{"compound": "Sr₂HgF₈", "space_group": "No. 71", "method": "HSE06 hybrid DFT", "calculated E_g [eV]": 0.83}
{"compound": "CaGeSe₂", "space_group": "No. 26", "method": "HSE06 hybrid DFT", "calculated E_g [eV]": 0.97}
{"compound": "Ca₂Ag₈BiSb", "space_group": "No. 115", "method": "HSE06 hybrid DFT", "calculated E_g [eV]": 0.00}
{"compound": "Na₄Er₃InO₈", "space_group": "No. 166", "method": "HSE06 hybrid DFT", "remark": "4f levels left out", "calculated E_g [eV]": 4.55}
{"compound": "Rb₂CoO₃", "space_group": "No. 64", "system": "(001)-oriented surface, 13.0 Å thick", "method": "HSE06 hybrid DFT", "remark": "not the ground state; doubtful: the cells may be in different spin or electronic states, so their differences needn't come from the stated change", "calculated E_g [eV]": 1.64}
{"compound": "Sc₂ZrAg₃", "space_group": "No. 123", "system": "keeping the Sc₂ZrPd₃ lattice", "method": "HSE06 hybrid DFT", "calculated E_g [eV]": 0.00}
{"compound": "Sc3Rh2Pt", "space_group": "P4/mmm", "system": "-1% biaxial strain in the (001) plane", "method": "HISS", "calculated E_g [eV]": 0.00}
{"compound": "AgHgI₂", "space_group": "No. 2", "method": "HSE06+D3", "calculated E_g [eV]": 2.40}
{"compound": "CsCdInTe₃", "space_group": "No. 15", "system": "geometry optimized at the r²SCAN+rVV10 level", "method": "G0W0@r2SCAN, plus r2SCAN's shift by spin-orbit coupling", "calculated E_g [eV]": 2.34, "lab value": "band gap = 1.78 eV (monoclinic)"}
{"compound": "NaPbMnO₄", "space_group": "No. 74", "method": "HSE06 hybrid DFT", "calculated E_g [eV]": 1.83}
{"compound": "BaTbAgTe₃", "space_group": "No. 63", "method": "r2SCAN+rVV10", "remark": "4f levels left out", "calculated E_g [eV]": 0.97}
{"compound": "SrMgAg₂Ga₂", "system": "thin film exposing the (10-10) face, ~12 Å thick", "method": "vdW-DF3-opt1", "calculated E_g [eV]": 0.00}
{"compound": "α-CdP₂", "system": "uniaxial [010] strain of -1%", "method": "HSE06 hybrid DFT", "calculated E_g [eV]": 2.08, "lab value": "unstrained CdP2 (P43212): band gap = 2.02 eV (single crystal, 293 K)"}
{"compound": "Ga2TiF6", "space_group": "C2/m", "method": "r2SCAN+U+rVV10", "calculated E_g [eV]": 2.55}
{"compound": "CuGaTeSe", "space_group": "No. 160", "method": "r2SCAN+rVV10", "calculated E_g [eV]": 0.00, "lab value": "CuGaTeSe (I-42d): band gap = 1.4 eV (film, optical transmittance and reflectance)"}
{"compound": "Ta₂Ru₂VN₅", "space_group": "No. 187", "method": "HISS", "calculated E_g [eV]": 0.00}
{"compound": "Cs₂BaTa₂O₇", "space_group": "No. 139", "method": "HSE06 hybrid DFT", "calculated E_g [eV]": 3.56}
{"compound": "KCu3F6", "space_group": "P1", "method": "HSE06 hybrid DFT", "calculated E_g [eV]": 0.00}
{"compound": "Sr2PdSn3", "space_group": "Cm", "method": "HSE06 hybrid DFT", "calculated E_g [eV]": 0.00}
{"compound": "CaInAlF₆", "space_group": "No. 149", "method": "HISS", "calculated E_g [eV]": 5.52}
{"compound": "NiCo", "space_group": "No. 221", "method": "DFT (PBEsol)", "calculated E_g [eV]": 0.00}
{"compound": "rock salt SnTe", "system": "uniaxial [110] strain of +2%", "method": "HSE06 hybrid DFT", "calculated E_g [eV]": 0.18, "lab value": "unstrained SnTe (rock salt, Fm-3m): band gap = 0.18 eV"}
{"compound": "Ga₂Si₂O₇", "space_group": "No. 14", "method": "HSE06 hybrid DFT", "calculated E_g [eV]": 5.83}
{"compound": "Rb3Li2I5", "space_group": "Immm", "method": "HISS", "calculated E_g [eV]": 4.90}